| compound | symmetry | system | functional | remark | result | experiment |
|---|---|---|---|---|---|---|
| trigonal Y$_3$SbP$_2$ | P$\bar{3}$m1 | - | r2SCAN meta-GGA | - | average QTAIM charge of Y 1.81 e; average QTAIM charge of Sb -1.63 e; average QTAIM charge of P -1.90 e | - |
| cubic Cs$_6$VCl$_8$ | Fm$\bar{3}$m | - | r2SCAN+U+rVV10 | - | main component V$_{zz}$ of the EFG tensor at Cs 9.78 ×10²¹ V/m²; Cs-site field-gradient asymmetry parameter 0.60; magnitude of the Cs quadrupole coupling constant 0.811 MHz; highest pure quadrupole resonance frequency of cesium 0.167 MHz; main component V$_{zz}$ of the EFG tensor at V 0.00 ×10²¹ V/m² | - |
| KMnScTe3 | Cmcm | - | r2SCAN+rVV10 | - | effective mass of electrons 1.60 m_e | - |
| monoclinic Ga$_2$Te$_5$ (digallium pentatelluride) | C2/m | - | GW (G0W0@r2SCAN) | - | theoretical smallest direct band-gap energy E$_g$,dir 1.30 eV; quasiparticle renormalization factor Z at the VBM 0.76; quasiparticle weight at the conduction band minimum 0.77; theoretical band gap with SOC 0.90 eV; theoretical lowest direct energy gap with spin–orbit effects 1.17 eV | Ga2Te5 (I4/m): smallest direct gap = 1.36 eV (film, optical absorption corrected for scattering) |
| Ag3AsS3 | R3c | - | r2SCAN + SOC | - | thermoelectric power of the undoped crystal at 900 K 7 μV K⁻¹ | - |
| monoclinic Li$_2$B$_2$Se$_5$ | C2/c | - | r2SCAN + SOC | - | thermoelectric power of the undoped crystal at 900 K -397 μV K⁻¹ | - |
| BaSrYCu4O8 | Amm2 | - | HSE06 hybrid DFT | - | theoretical energy gap 0.00 eV | - |
| monoclinic Cu$_2$ZnGeTe$_2$S$_2$ | C2 | - | r2SCAN meta-GGA | - | B$_0$ 66 GPa | - |
| WMo2ReS8 | - | 2D slab, +1% uniaxial strain along a shortest lattice vector | r2SCAN+rVV10 | - | density of states N(E) averaged over approximately E$_F$ ± 0.2 eV 0.249 states/eV per atom | - |
| monoclinic Yb$_3$OSF$_5$ | Pm | - | r2SCAN meta-GGA | - | volume magnetization μ$_{0M}$ 0.26 T; degree of spin polarisation at the Fermi energy -98 % | - |
| epsilon-Ag3Sn | Pmmn | -1.5% uniaxial strain along [010] | TM | doubtful | density of states N(E) averaged over approximately E$_F$ ± 0.2 eV 0.252 states/eV per atom | - |
| Ruddlesden-Popper dibarium stannate | I4/mmm | O self-interstitial | r2SCAN with HSE06 band edges | further charges may be stable | (1+/0) CTL above the VBM 0.94 eV; (1+/0) CTL below the CBM 3.44 eV; (0/2-) CTL above the VBM 2.75 eV; (0/2-) CTL below the CBM 1.63 eV | - |
| tetragonal RbPaV$_2$O$_7$ | P4/mmm | - | r2SCAN meta-GGA | - | effective mass of electrons 6.50 m_e | - |
| monoclinic SrGaC | C2/m | - | r2SCAN meta-GGA | - | B$_0$ 48 GPa | - |
| trigonal Tl$_6$Si$_2$O$_7$ | P$\bar{3}$ | - | r2SCAN meta-GGA | - | energy above the convex hull 0.0 meV per atom; cohesive energy (E$_{coh}$) 4.50 eV/atom; crystal density 7.12 g/cm3; energy of formation including the spin-orbit interaction -1.657 eV/atom | - |
| CsRb5H6 | C2/m | - | HSE06 hybrid DFT | - | theoretical energy gap 3.72 eV | - |
| monoclinic PdGeO$_4$ | C2/m | Cl-for-O substitution, Wyckoff site 4i, x = 0.11, y = 0, z = 0.38 | r2SCAN+rVV10 with HSE06 band edges | further charges may be stable | number of singly occupied orbitals in the +1 charge state 0.00; number of singly occupied orbitals in the 0 charge state 1 | - |
| Sc4RuIr2 | R-3m | - | r2SCAN meta-GGA | - | partial DOS of Sc 3d states at E$_F$ per eV and Sc atom 0.56; partial DOS of Ru 4d states at E$_F$ per eV and Ru atom 0.23; partial DOS of Ir 5d states at E$_F$ per eV and Ir atom 0.085 | - |
| triclinic NH$_4$FeBr$_3$ | P1 | - | r2SCAN+U+rVV10 | - | energy above the convex hull 5 meV per atom; crystal density 3.52 g/cm3 | - |
| olivine-type Mg$_2$SiSe$_4$ | - | antisite Mg on the Si sublattice | r2SCAN with HSE06 band edges | - | number of singly occupied orbitals in the +2 charge state 0.00; number of singly occupied orbitals in the 0 charge state 0.00; number of singly occupied orbitals in the -1 charge state 1; number of singly occupied orbitals in the -2 charge state 0.00 | - |
| monoclinic Si$_2$C (disilicon carbide) | Cm | B-for-C substitution (site 1 of 4), sublattice concentration 1/12 | DFT (PBEsol) | - | density of states N(E) averaged over approximately E$_F$ ± 0.4 eV 0.144 states/eV per atom | - |
| triclinic SrCuO$_2$(O$_2$) | P$\bar{1}$ | - | r2SCAN meta-GGA | - | average phonon frequency of the Sr atoms 132 cm^-1; average phonon frequency of the Cu atoms 269 cm^-1; average phonon frequency of the O atoms 423 cm^-1 | - |
| monoclinic UPu$_2$F$_8$ | C2/m | - | r2SCAN+U | - | ΔE$_f$ -3.91 eV/atom | - |
| triclinic Zr$_2$Cu$_2$P$_3$ | P$\bar{1}$ | - | r2SCAN meta-GGA | - | unit-cell edge length a 3.673 Å; lattice parameter b 6.999 Å; c 9.228 Å | - |
| LaGaTe2 | P21/m | Te vacancy, site 2e at 0.72 0.25 0.93 | r2SCAN+rVV10 with HSE06 band edges | - | emission FWHM at 300 K for electron capture in charge state +1 0.31 eV | - |
| monoclinic ordered Ba$_{1.75}$Sr$_{1.25}$WN$_4$ | P2$_1$ | - | r2SCAN meta-GGA | - | energy above the convex hull 0.0 meV per atom; cohesive energy (E$_{coh}$) 5.30 eV/atom; crystal density 6.09 g/cm3; energy of formation including the spin-orbit interaction -1.177 eV/atom | - |
| TlMnGaF6 | P312 | - | r2SCAN+U | - | effective density of states in the valence band at 300 K 4e+20 per cm³; separation of the two highest valence bands in the VBM spin channel 0.00 eV; energy separation between the spin-up and spin-down valence-band maxima 1.15 eV | - |
| hexagonal SrNi$_6$Ge$_4$ | P$\bar{6}$m2 | - | r2SCAN meta-GGA | - | crystal density 7.92 g/cm3; E$_{compound}$ − E$_{competing}$ phases 57 meV per atom; cohesive energy (E$_{coh}$) 4.45 eV/atom; electronic DOS g(E$_F$) 0.49 per eV per atom | - |
| BiAl2S4 | P4/nnc | at 600 K | r2SCAN meta-GGA | - | median group velocity of heat-carrying phonons along the direction of highest thermal conductivity 2.4 km s⁻¹; median τ of heat-carrying phonons along the κ$_{max}$ direction 4.2 ps | - |
| amorphous Sb15Se75Te10 | - | - | r2SCAN+rVV10 | a learned potential made the glass | ⟨Z*⟩ of Sb 3.12 e; ⟨Z*⟩ of Se -0.85 e; ⟨Z*⟩ of Te 1.29 e | - |
| Ca4Ti3O10 | Pbca | - | r2SCAN meta-GGA | - | stiffness matrix element C$_{11}$ 269 GPa; stiffness matrix element C$_{12}$ 106 GPa; stiffness matrix element C$_{13}$ 123 GPa; stiffness matrix element C$_{22}$ 250 GPa; stiffness matrix element C$_{23}$ 116 GPa; stiffness matrix element C$_{33}$ 285 GPa | - |
| orthorhombic BaSrAuZn | Amm2 | - | r2SCAN meta-GGA | - | modulus of rigidity (G) 10.6 GPa; Young's modulus 28.3 GPa; Poisson's ratio 0.34; crystal density 6.21 g/cm3; bulk modulus 28.0 GPa; universal elastic anisotropy index 0.28 | - |